Computed values

At the r2SCAN meta-GGA level, LaOs4As12 (space group Im-3) shows an absorption cross section per unit volume of a small sphere in water from 400 to 700 nm of 5.7 μm²/μm³ and an absorption cross section per unit volume of a small sphere in water from 700 to 1350 nm of 1.3 μm²/μm³. At the r2SCAN meta-GGA level, MgGe2O5 (space group P-1) (at 300 K) shows a lattice thermal conductivity κ_L of an individual 100 nm crystallite along the a axis of 5.9 W m⁻¹ K⁻¹, a lattice thermal conductivity along the b axis within a single 100 nm grain of 5.8 W m⁻¹ K⁻¹ and a c-axis κ_ph within one 100 nm crystallite of 5.7 W m⁻¹ K⁻¹. According to r2SCAN+rVV10 with HSE06 band edges, P42/n Ag4SiO4(111) on Pca21 HfO2(110) has a valence band discontinuity ΔE_v (positive if higher in the film) of 1.05 eV and a conduction band discontinuity ΔE_c (positive if higher in the film) of -3.20 eV. At the DFT-LDA level, LiC2N3 (space group Cmcm) (remark: doubtful) shows a harmonic mean of the directional hole effective masses of 2.362 m0. At the r2SCAN meta-GGA level, ordered CaZn2In1.5Al0.5 (space group P-4m2) shows an ε_1 at 633 nm of -0.51 and an ε″(633 nm) of 28. At the r2SCAN+rVV10 level, Tl3Sc2USe6 (space group C2/m) shows a net magnetic moment μ of 0.00 μ_B/atom. At the r2SCAN meta-GGA level, Hf2CN (space group Fd-3m) shows a B_0 of 264 GPa. At the PET-OMat-S (machine-learned potential) level, SrMg2Sb2 (space group P-3m1) shows a volume of 30.8 Å^3/atom. Experimentally, it has a volume of 29.96 Å³/atom (diffraction). According to r2SCAN meta-GGA, YbIrGe (space group Pnma) has an occupation n_5d per Yb atom of 2.0, a band center ε_5d − E_F of occupied Yb states of -3.63 eV, an occupation n_4f per Yb atom of 13.5, a band center ε_4f − E_F of occupied Yb states of -0.76 eV, an occupation n_5d per Ir atom of 8.0 and a band center ε_5d − E_F of occupied Ir states of -2.79 eV. According to r2SCAN with spin–orbit coupling, holes in strontianite (SrCO3) (space group Pnma) has a thermopower S with 1e+18 carriers/cm³ at 900 K of 807 μV/K, a thermopower S with 1e+19 carriers/cm³ at 900 K of 608 μV/K, a thermopower S with 1e+20 carriers/cm³ at 900 K of 410 μV/K and a thermopower S with 1e+21 carriers/cm³ at 900 K of 212 μV/K. At the r2SCAN meta-GGA level, TiPdZnIn (space group F-43m) shows a volume of 16.4 Å^3/atom. At the HSE06 hybrid DFT level, MnGa2O4 (space group Fd-3m) shows a calculated minimum direct energy gap of 3.22 eV and a calculated E_g^SOC of 3.22 eV. At the HSE06 with spin–orbit coupling level, CB electrons in beta-lithium stannate shows a thermopower S with 1e+18 carriers/cm³ at 600 K of -479 μV/K, a thermopower S with 1e+19 carriers/cm³ at 600 K of -284 μV/K and a thermopower S with 1e+20 carriers/cm³ at 600 K of -114 μV/K. At the r2SCAN meta-GGA level, potassium trithiostannate (space group P-1) shows a κ_L along the highest-κ direction at 300 K (r2SCAN, BTE) of 0.84 W m⁻¹ K⁻¹. According to r2SCAN meta-GGA, Ti6CuGa5 (space group Cmmm) has a magnetisation μ_0M of 0.083 T and a spin polarization ratio at the Fermi level of 0.0 %. At the DFT (PBEsol) level, BaZn2Ni (space group R3m) shows an orientation-averaged ρλ product of 12.36 10⁻¹⁶ Ω m², an in-plane ρλ product of 10.36 10⁻¹⁶ Ω m², a (ρλ)_c of 20.14 10⁻¹⁶ Ω m² and a VRH Poisson's ratio of 0.354. According to r2SCAN+rVV10 with HSE06 band edges, I on Te's site in MoTe2 (space group P-6m2) (site 2h at 1/3 2/3 0.08) has a N_unpaired (q = +1) of 0.00, a N_unpaired (q = 0) of 1 and a N_unpaired (q = -1) of 2. According to r2SCAN meta-GGA, LaGa2Al6 (space group P4/mmm) has a formation enthalpy of -0.25 eV per atom. According to r2SCAN meta-GGA, Rb3RuF6 (space group P-1) has a V_zz(Ru) of -23.4 ×10²¹ V/m², a (V_xx − V_yy)/V_zz at the Ru site of 0.05, an absolute value of the nuclear quadrupole coupling constant of ruthenium of 260 MHz and a max. NQR freq. (Ru) of 77.9 MHz. According to r2SCAN meta-GGA, Zr4MnRh3 (space group P4/mmm) has a net magnetic moment μ of 0.00 μ_B/atom. At the PET-OMat-S+D3(BJ) (machine-learned potential) level, ordered Si0.5Ge0.5BiSe3 (space group P31m) shows a B_0 of 25 GPa. At the HSE06 hybrid DFT level, Bi in place of Si at the interface of CoSi2(001) on Si(001), with half a plane of Co (1.69×10¹⁴ per cm²) (remark: the contact is strongly strained; an idealized interface; the same calculation in r2SCAN failed its lab check) shows an energy on the substitutional site in the interior of Si relative to the main interface site of 1.20 eV, an energy difference ΔE (substitutional site in the 3rd Si atomic plane minus main interfacial site) of 0.66 eV, a relative energy (Si site in the 2nd atomic layer of CoSi2 vs. main interface site) of 0.00 eV and an energy for Si-site substitution in the CoSi2 interior with respect to the main interfacial site of 2.29 eV. At the r2SCAN with HSE06 band edges level, Hf3Rh5 on c-BN(110) (remark: this method failed its lab check) shows an E_c − E_F at the interface of 2.57 eV and an E_F − E_v at the interface of 3.21 eV. At the r2SCAN+rVV10 level, Sc3HfBi4 (space group Cmmm) shows a stiffness matrix element C44 of 27.1 GPa, a stiffness matrix element C55 of 72.9 GPa and a stiffness matrix element C66 of 27.1 GPa.